Simulation summary

When NbN (Fm-3m) is measured, the superconducting temperature is 17.3 K. Calculations on delta′-NbN in P63/mmc with anisotropic Eliashberg theory in PBEsol yield a superconducting transition temperature from anisotropic Eliashberg theory of 0.0 K.
With anisotropic Eliashberg theory in PBEsol, we obtain for Pd2CuAgH2 in Cmmm a superconducting transition temperature from anisotropic Eliashberg theory of 0.7 K.
Calculations on LaMgAg in P-62m with anisotropic Eliashberg theory in PBEsol yield a superconducting transition temperature from anisotropic Eliashberg theory of 1.6 K.
Calculations on Ti2NbAs in P42/mmc with anisotropic Eliashberg theory in PBEsol yield a superconducting transition temperature from anisotropic Eliashberg theory of 16.8 K.
With anisotropic Eliashberg theory in PBEsol, we obtain for half-Heusler MgCuSn a superconducting transition temperature from anisotropic Eliashberg theory of 0.0 K.
Calculations on LaCoC2 in Amm2 with anisotropic Eliashberg theory in PBEsol yield a superconducting transition temperature from anisotropic Eliashberg theory of 0.0 K.
With anisotropic Eliashberg theory in PBEsol, we obtain for TaPt2 in Immm a superconducting transition temperature from anisotropic Eliashberg theory of 0.3 K.
Calculations on CaBeGe in P-6m2 with anisotropic Eliashberg theory in PBEsol yield a superconducting transition temperature from anisotropic Eliashberg theory of 1.0 K.